Calculated properties

formula, symmetry, case, method, result, lab value
Hf2SnP, P63/mmc, -, "r2SCAN, harmonic", r2SCAN ratio of the top to the bottom of the first phonon gap (1 if gapless) 1.14; vibrational zero-point energy at the r²SCAN level 32.7 meV per atom; harmonic vibrational entropy at 298 K from r2SCAN 141.6 J/(mol K), -
Ga2GeTe, I-42d, -, "r2SCAN, harmonic", r2SCAN ratio of the top to the bottom of the first phonon gap (1 if gapless) 1; vibrational zero-point energy at the r²SCAN level 28.1 meV per atom; harmonic vibrational entropy at 298 K from r2SCAN 148.8 J/(mol K), -
Ra2ZrS4, I4/mmm, -, "r2SCAN+rVV10, harmonic", r2SCAN ratio of the top to the bottom of the first phonon gap (1 if gapless) 1; vibrational zero-point energy at the r²SCAN level 29.0 meV per atom; harmonic vibrational entropy at 298 K from r2SCAN 268.1 J/(mol K), -
Mg3Ta6O11, P-3m1, -, "r2SCAN, harmonic", r2SCAN ratio of the top to the bottom of the first phonon gap (1 if gapless) 1; vibrational zero-point energy at the r²SCAN level 66.4 meV per atom; harmonic vibrational entropy at 298 K from r2SCAN 358 J/(mol K), -
CoNi2Si6, Immm, -, "r2SCAN, harmonic", r2SCAN ratio of the top to the bottom of the first phonon gap (1 if gapless) 1; vibrational zero-point energy at the r²SCAN level 56.1 meV per atom; harmonic vibrational entropy at 298 K from r2SCAN 174.6 J/(mol K), -
Ba3In2O6, I4/mmm, element: O, "r2SCAN, harmonic", r2SCAN ratio of the top to the bottom of the first phonon gap (1 if gapless) 1; vibrational zero-point energy at the r²SCAN level 43.7 meV per atom; harmonic vibrational entropy at 298 K from r2SCAN 324 J/(mol K); average vibrational frequency of O (r2SCAN) 322 cm^-1; O-sublattice mean force constant at the r2SCAN level 124 N/m; RMS displacement of O along one axis at 0 K (r2SCAN) 0.0678 Å, -
AgCuZnSnTe4, I-4, element: Cu, "r2SCAN, harmonic", r2SCAN ratio of the top to the bottom of the first phonon gap (1 if gapless) 1.09; vibrational zero-point energy at the r²SCAN level 20.8 meV per atom; harmonic vibrational entropy at 298 K from r2SCAN 354.4 J/(mol K); average vibrational frequency of Cu (r2SCAN) 115 cm^-1; Cu-sublattice mean force constant at the r2SCAN level 57 N/m; RMS displacement of Cu along one axis at 0 K (r2SCAN) 0.0542 Å, -
AgGaAl4S8, F-43m, -, "r2SCAN, harmonic", r2SCAN ratio of the top to the bottom of the first phonon gap (1 if gapless) 1.02; vibrational zero-point energy at the r²SCAN level 47.3 meV per atom; harmonic vibrational entropy at 298 K from r2SCAN 346 J/(mol K), -
Nd3GdAl4O12, Pm, -, "harmonic phonons (r2SCAN, with PBEsol's Born charges)", r2SCAN ratio of the top to the bottom of the first phonon gap (1 if gapless) 1; vibrational zero-point energy at the r²SCAN level 72.1 meV per atom; harmonic vibrational entropy at 298 K from r2SCAN 346 J/(mol K); harmonic phonon specific heat Cph at 298 K using the r2SCAN functional 366 J/(mol K), -
W2AlB2, P4/mbm, -, "r2SCAN, harmonic", r2SCAN ratio of the top to the bottom of the first phonon gap (1 if gapless) 1.44; vibrational zero-point energy at the r²SCAN level 66.9 meV per atom; harmonic vibrational entropy at 298 K from r2SCAN 92.0 J/(mol K), -
Nb11RuSi24, C222, element: Ru, "r2SCAN, harmonic", r2SCAN ratio of the top to the bottom of the first phonon gap (1 if gapless) 1; vibrational zero-point energy at the r²SCAN level 50.3 meV per atom; harmonic vibrational entropy at 298 K from r2SCAN 774 J/(mol K); average vibrational frequency of Ru (r2SCAN) 142 cm^-1; Ru-sublattice mean force constant at the r2SCAN level 131 N/m; RMS displacement of Ru along one axis at 0 K (r2SCAN) 0.0357 Å, -
Ba2Ta2O7, Cmcm, -, "r2SCAN, harmonic", r2SCAN ratio of the top to the bottom of the first phonon gap (1 if gapless) 1.04; vibrational zero-point energy at the r²SCAN level 59.3 meV per atom; harmonic vibrational entropy at 298 K from r2SCAN 258 J/(mol K), -
La2NiP, Cmcm, -, "r2SCAN, harmonic", r2SCAN ratio of the top to the bottom of the first phonon gap (1 if gapless) 1.13; vibrational zero-point energy at the r²SCAN level 24.9 meV per atom; harmonic vibrational entropy at 298 K from r2SCAN 160.8 J/(mol K), -
sodium triniobate (NaNb3O8), Ibam, -, "r2SCAN, harmonic", r2SCAN ratio of the top to the bottom of the first phonon gap (1 if gapless) 1; vibrational zero-point energy at the r²SCAN level 69.8 meV per atom; harmonic vibrational entropy at 298 K from r2SCAN 223 J/(mol K), -
antiperovskite Ti3InC, Pm-3m, -, "r2SCAN, harmonic", r2SCAN ratio of the top to the bottom of the first phonon gap (1 if gapless) 1.54; vibrational zero-point energy at the r²SCAN level 52.1 meV per atom; harmonic vibrational entropy at 298 K from r2SCAN 121.5 J/(mol K), -
TaMo2GaB4, Pmmm, -, "r2SCAN, harmonic", r2SCAN ratio of the top to the bottom of the first phonon gap (1 if gapless) 1.7; vibrational zero-point energy at the r²SCAN level 74.3 meV per atom; harmonic vibrational entropy at 298 K from r2SCAN 140.8 J/(mol K), -
Ca6Zn2In, P-62m, -, "r2SCAN+rVV10, harmonic", r2SCAN ratio of the top to the bottom of the first phonon gap (1 if gapless) 1.05; vibrational zero-point energy at the r²SCAN level 22.3 meV per atom; harmonic vibrational entropy at 298 K from r2SCAN 372.6 J/(mol K), -
zinc-blende gallium(III) phosphide (GaP), -, -, "r2SCAN, harmonic", r2SCAN ratio of the top to the bottom of the first phonon gap (1 if gapless) 1.31; vibrational zero-point energy at the r²SCAN level 46.7 meV per atom; harmonic vibrational entropy at 298 K from r2SCAN 51.0 J/(mol K), "standard entropy = 50.5 J/(mol K) (298.15 K, adiabatic calorimetry)"
scandium tungstate (Sc2W3O12), Pbcn, -, "r2SCAN, harmonic", r2SCAN ratio of the top to the bottom of the first phonon gap (1 if gapless) 1.1; vibrational zero-point energy at the r²SCAN level 71.3 meV per atom; harmonic vibrational entropy at 298 K from r2SCAN 389 J/(mol K), -
VW, Pm-3m, -, "r2SCAN, harmonic", r2SCAN ratio of the top to the bottom of the first phonon gap (1 if gapless) 1.05; vibrational zero-point energy at the r²SCAN level 38.2 meV per atom; harmonic vibrational entropy at 298 K from r2SCAN 57.2 J/(mol K), -
Sc4Sb3S, Cmmm, -, "r2SCAN+rVV10, harmonic", r2SCAN ratio of the top to the bottom of the first phonon gap (1 if gapless) 1; vibrational zero-point energy at the r²SCAN level 30.6 meV per atom; harmonic vibrational entropy at 298 K from r2SCAN 268.8 J/(mol K), -
P2H, C2/m, -, "r2SCAN+rVV10, harmonic", r2SCAN ratio of the top to the bottom of the first phonon gap (1 if gapless) 1.49; vibrational zero-point energy at the r²SCAN level 110.1 meV per atom; harmonic vibrational entropy at 298 K from r2SCAN 55.8 J/(mol K), -
tin(II) sulfide (SnS), Pnma, -, "r2SCAN+rVV10, harmonic", r2SCAN ratio of the top to the bottom of the first phonon gap (1 if gapless) 1.36; vibrational zero-point energy at the r²SCAN level 27.8 meV per atom; harmonic vibrational entropy at 298 K from r2SCAN 76.4 J/(mol K), "standard entropy = 77 J/(mol K) (orthorhombic, 298 K)"
LiAsN2, I-42d, -, "r2SCAN, harmonic", r2SCAN ratio of the top to the bottom of the first phonon gap (1 if gapless) 1.05; vibrational zero-point energy at the r²SCAN level 86.3 meV per atom; harmonic vibrational entropy at 298 K from r2SCAN 53.6 J/(mol K), -